Q: What does r2SCAN give for aluminum orthotantalate (No. 12)?
A: The lowest optical phonon at the zone centre (negative if imaginary) is 96.97 cm⁻¹, the mean lattice thermal conductivity at 300 K is 17.37 W/(m K) and the mean lattice thermal conductivity at 300 K with a single isotope of each element is 17.38 W/(m K).
In the lab, it shows a thermal conductivity of 3.9 W/(m K) (polycrystal, 94.5% dense, 298 K, laser flash with DSC heat capacity).

Task: estimate the r2SCAN result for Fe4BiAs (No. 74).
Answer: lowest optical phonon at the zone centre (negative if imaginary) 74.85 cm⁻¹

Task: estimate the PET-MAD-S 1.6 (machine-learned potential) result for LiPF6 (Fm-3m).
Answer: lowest optical phonon at the zone centre (negative if imaginary) -71.43 cm⁻¹

Task: estimate the r2SCAN result for half-Heusler HfPtGe (F-43m).
Answer: lowest optical phonon at the zone centre (negative if imaginary) 172.2 cm⁻¹, mean lattice thermal conductivity at 300 K 18.64 W/(m K) and mean lattice thermal conductivity at 300 K with a single isotope of each element 19.22 W/(m K)

Q: What does r²SCAN+D3(BJ) give for NOCl (P21/c) (at 6 GPa)?
A: The lowest optical phonon at the zone centre (negative if imaginary) is 69.83 cm⁻¹.

Q: What does MACE-MPA-0 (machine-learned potential) give for Sc2PSb (P4/mmm)?
A: The lowest optical phonon at the zone centre (negative if imaginary) is 82.01 cm⁻¹.

Q: What does PBEsol give for tellurium(IV) oxide (No. 5) (-1.5% biaxial strain in the (100) plane) (remark: doubtful: it relaxed to a cell whose proportions differ from the given one's by over 8%)?
A: The lowest optical phonon at the zone centre (negative if imaginary) is 109.2 cm⁻¹, the mean electronic relative permittivity is 5.431 and the long-wavelength refractive index (mean over directions) is 2.330.
Experimentally, unstrained TeO2 (alpha, tetragonal paratellurite, P41212) has an electronic permittivity of 5.38 (single crystal, along c, 300 K, FT-IR reflectance). Experimentally, unstrained TeO2 (phase not stated) has a refractive index of 2.26 (at 633 nm, circularly polarised light).

Task: estimate the r2SCAN result for B5PAs3Sb (No. 160).
Answer: lowest optical phonon at the zone centre (negative if imaginary) 86.52 cm⁻¹, mean lattice thermal conductivity at 300 K 228.4 W/(m K), lattice thermal conductivity across the c axis at 300 K 299.5 W/(m K) and mean lattice thermal conductivity at 300 K with a single isotope of each element 256.8 W/(m K)

Task: estimate the MACE-MPA-0 (machine-learned potential) result for CuIrNi2Al4 (No. 25).
Answer: lowest optical phonon at the zone centre (negative if imaginary) 55.35 cm⁻¹

Task: estimate the PBEsol result for H4NF-I (at 12 GPa).
Answer: lowest optical phonon at the zone centre (negative if imaginary) -114.8 cm⁻¹

Task: estimate the HSE06+D3 result for PS (C2/c) (at 1 GPa).
Answer: lowest optical phonon at the zone centre (negative if imaginary) 12.99 cm⁻¹

Task: estimate the PBEsol result for MnFe2Ni (No. 139) (-1% biaxial strain in the (001) plane) (remark: doubtful).
Answer: lowest optical phonon at the zone centre (negative if imaginary) 201.9 cm⁻¹

Q: What does rVV10 give for 4Hb-tantalum disulphide?
A: The lowest optical phonon at the zone centre (negative if imaginary) is 18.70 cm⁻¹.

Task: estimate the r2SCAN result for BeHF (No. 24) (-3% biaxial strain in the (100) plane).
Answer: lowest optical phonon at the zone centre (negative if imaginary) 137.4 cm⁻¹, mean electronic relative permittivity 2.131 and long-wavelength refractive index (mean over directions) 1.460

Task: estimate the PET-OMat-S (machine-learned potential) result for CoPS (Pmn21) (+2% uniaxial strain along [100], other dimensions held).
Answer: lowest optical phonon at the zone centre (negative if imaginary) 187.2 cm⁻¹

Q: What does r2SCAN give for rock-salt titanium(IV) carbide (No. 225) (+1.5% uniaxial strain along [110])?
A: The lowest optical phonon at the zone centre (negative if imaginary) is 487.5 cm⁻¹.

Task: estimate the PET-OMat-S (machine-learned potential) result for Rb2AuBr (R3m).
Answer: lowest optical phonon at the zone centre (negative if imaginary) 40.53 cm⁻¹

Q: What does r2SCAN give for FeGa2Te4 (P-42m) (-2.4% uniaxial strain along [001]) (remark: not the ground state)?
A: The lowest optical phonon at the zone centre (negative if imaginary) is 56.13 cm⁻¹.

Task: estimate the MACE-MPA-0 (machine-learned potential) result for ScInSe2O8 (No. 164).
Answer: lowest optical phonon at the zone centre (negative if imaginary) -74.50 cm⁻¹

Q: What does SevenNet-l3i5 (machine-learned potential) give for Ti2CoSi (F-43m)?
A: The lowest optical phonon at the zone centre (negative if imaginary) is 70.87 cm⁻¹.

Q: What does PBEsol give for Ta3In (P4/mmm) (-2.4% biaxial strain in the (100) plane)?
A: The lowest optical phonon at the zone centre (negative if imaginary) is 109.3 cm⁻¹.

Task: estimate the r2SCAN result for kotulskite (palladium monotelluride) (-0.5% biaxial strain in the (0001) plane).
Answer: lowest optical phonon at the zone centre (negative if imaginary) 76.69 cm⁻¹

Task: estimate the PBEsol result for Rb3Li2I5 (Immm).
Answer: lowest optical phonon at the zone centre (negative if imaginary) 23.65 cm⁻¹, mean electronic relative permittivity 3.441 and long-wavelength refractive index (mean over directions) 1.855

Task: estimate the r2SCAN result for CdZnAl4O8 (No. 216).
Answer: lowest optical phonon at the zone centre (negative if imaginary) 159.2 cm⁻¹

Task: estimate the PBEsol result for palmierite-type strontium orthovanadate (+1.5% biaxial strain in the (10-10) plane).
Answer: lowest optical phonon at the zone centre (negative if imaginary) -78.09 cm⁻¹, mean electronic relative permittivity 3.884 and long-wavelength refractive index (mean over directions) 1.971

Q: What does r2SCAN give for Rb2KInBr4 (No. 10)?
A: The lowest optical phonon at the zone centre (negative if imaginary) is 25.06 cm⁻¹, the mean electronic relative permittivity is 2.935 and the long-wavelength refractive index (mean over directions) is 1.713.

Task: estimate the PET-OMat-S (machine-learned potential) result for ZrNbMo4 (No. 164).
Answer: lowest optical phonon at the zone centre (negative if imaginary) 157.8 cm⁻¹

Task: estimate the PBEsol result for Hf5C4O (No. 71).
Answer: lowest optical phonon at the zone centre (negative if imaginary) 104.2 cm⁻¹

Q: What does HSE06 give for BaAuIn3 (No. 107) (+2% biaxial strain in the (110) plane)?
A: The lowest optical phonon at the zone centre (negative if imaginary) is 47.34 cm⁻¹.

Task: estimate the PBEsol result for Zr2HfN3 (No. 71).
Answer: lowest optical phonon at the zone centre (negative if imaginary) 140.3 cm⁻¹, electron-phonon coupling constant λ 0.669 and electrons' mean free path at 300 K 6.152 nm

Task: estimate the rVV10 result for SnHfS2Se2 (P3m1).
Answer: lowest optical phonon at the zone centre (negative if imaginary) 13.94 cm⁻¹

Q: What does r2SCAN give for ScTiN (No. 187)?
A: The lowest optical phonon at the zone centre (negative if imaginary) is 91.30 cm⁻¹.